Calculated properties

fluorite-type copper dialuminide, spin-orbit: if heavy by phonons alone in r2SCAN, at 300 K → phonon contribution to the electrical resistivity at 300 K 4.02 uOhm cm, r2SCAN electron mean free path at 300 K, including any spin-orbit correction 24.0 nm; vs experimental value: CuAl2 (I4/mcm): resistivity 6.5 μΩ cm (295 K)